Q: What does MACE-MPA-0 (machine-learned potential) give for monoclinic SnGe5 in Cm?
A: The atomic volume is 25 Å³ per atom.

Q: What does r²SCAN give for Ba2ZrSnO6 in Fm-3m (at 4 GPa)?
A: The atomic volume is 14 Å³ per atom.

Q: What does r2SCAN+U give for orthorhombic SrYCoO4 in Cmcm?
A: The atomic volume is 12 Å³ per atom.

Q: What does r2SCAN+rVV10 give for CaNiO in P42/mmc?
A: The atomic volume is 14 Å³ per atom.

Task: estimate the OFR2 result for rhombohedral Fe3C in R-3c (moments aligned in the same direction).
Answer: atomic volume 10 Å³ per atom
In the lab, Fe3C (Pnma) shows a volume of 9.69 Å³/atom (260 K, diffraction).

Task: estimate the r2SCAN-L result for NiAs-type AlP in P63/mmc.
Answer: atomic volume 16 Å³ per atom

Task: estimate the r²SCAN result for triclinic SrPbO3 in P-1.
Answer: atomic volume 16 Å³ per atom
As measured, SrPbO3 (Pnma) has a volume of 14.54 Å³/atom (diffraction).

Task: estimate the r²SCAN result for tetragonal Ca2Ag3AlSn4 in P-4m2.
Answer: atomic volume 24 Å³ per atom

Task: estimate the r2SCAN+rVV10 result for FrBiS2 in R-3m.
Answer: atomic volume 31 Å³ per atom

Task: estimate the r²SCAN result for monoclinic Cs2NaAu2 in C2/c.
Answer: atomic volume 38 Å³ per atom

Task: estimate the r2SCAN+rVV10 result for triclinic C9H10HoN3O9 in P-1.
Answer: atomic volume 10 Å³ per atom

Task: estimate the MS1 result for CaBiSbTiO6 in R3.
Answer: atomic volume 14 Å³ per atom

Task: estimate the r²SCAN result for HoNiPb5 in Pmma.
Answer: atomic volume 27 Å³ per atom

Task: estimate the EAM (force field) result for monoclinic TiWNiAl5 in P2 (remark: doubtful: it relaxed to a cell whose proportions differ from the given one's by over 8%).
Answer: atomic volume 16 Å³ per atom

Q: What does OFR2 give for tetragonal Au5Ni in P4/mmm?
A: The atomic volume is 16 Å³ per atom.

Task: estimate the PBEsol result for Ba3Sn2S7 in I4/mmm.
Answer: atomic volume 26 Å³ per atom
As measured, Ba3Sn2S7 (P21/c) has a volume of 28.70 Å³/atom (diffraction).